Calculated properties

ZnAs (Pbca), -2.4% uniaxial strain along [010] / HSE12s / calculated band gap E_g: 0.96 eV; vs lab value: unstrained ZnAs (Pbca): band gap 0.9 eV (diffuse reflectance)
hexagonal K4Na2BiAs (No. 187) / HSE06 / calculated band gap E_g: 0.45 eV
rhombohedral In4Ga3N6Sb (No. 160) / r²SCAN / calculated band gap E_g: 0.00 eV
KBiTi2O6 (Pma2) / r²SCAN / calculated band gap E_g: 2.89 eV; vs lab value: K0.5Bi0.5TiO3 (alloy, P4mm): optical gap 3.01 eV (ceramic, direct, UV-visible)
Ca2CdNSb (P4/mmm) / HSE12 / calculated band gap E_g: 0.00 eV
tetragonal Co2Pt4AuCu (No. 99) / LDA (VWN) / calculated band gap E_g: 0.00 eV
trigonal KGdAu2Sb2 (No. 164) / HSE06 / calculated band gap E_g: 0.00 eV
tetragonal CsIF (No. 139) / r2SCAN+SOC / calculated band gap E_g: 1.90 eV
beta-sodium disulphide / HSE06+D3 / calculated band gap E_g: 2.47 eV
Cs3TlNp3Se8 (R-3m) / r2SCAN+rVV10 / calculated band gap E_g: 0.08 eV
Pt5Al (P4/mmm), (110) surface, 3.9 Å film / HSE06 / calculated band gap E_g: 0.00 eV
CoC6O2N6H8 (C2/m) / HSE06 / calculated band gap E_g: 4.18 eV
orthorhombic dibarium silicate (Ba2SiO4) (No. 70) / LDA / calculated band gap E_g: 3.82 eV
rhombohedral ZrTaCN (No. 160) / r²SCAN / calculated band gap E_g: 0.00 eV
Rb2Si2O5 (C2/c) / HSE06 / calculated band gap E_g: 5.78 eV
orthorhombic Ba2CaO3 (No. 71) / DD-r2SCANH / calculated band gap E_g: 4.35 eV
wurtzite-derived Zn2PN3, (001) biaxial strain, ε = -1% / HSE06 / calculated band gap E_g: 4.23 eV; vs lab value: unstrained Zn2PN3 (Cmc21): band gap 4.2 eV (powder, N K-edge X-ray emission and absorption spectroscopy)
triclinic Ba2GaAmSe5 (No. 2) / r2SCAN+rVV10 / calculated band gap E_g: 0.00 eV
tetragonal Ti4RuFe3 (No. 123) / MS-PBEl / calculated band gap E_g: 0.00 eV
antiperovskite Ca3NBi (Pm-3m) / sX-LDA / calculated band gap E_g: 0.73 eV
rhombohedral KNa2BiCl6 (No. 146) / r2SCAN+rVV10 / calculated band gap E_g: 4.49 eV
cubic Fr2KPuBr6 (No. 225) / r2SCAN+U / calculated band gap E_g: 2.03 eV
tetragonal AgHg2AlSe4 (No. 121), (100) surface, thickness t = 12.0 Å / r²SCAN / calculated band gap E_g: 1.28 eV
Ni2AgAuSe8 (C2/m) / r²SCAN / calculated band gap E_g: 0.00 eV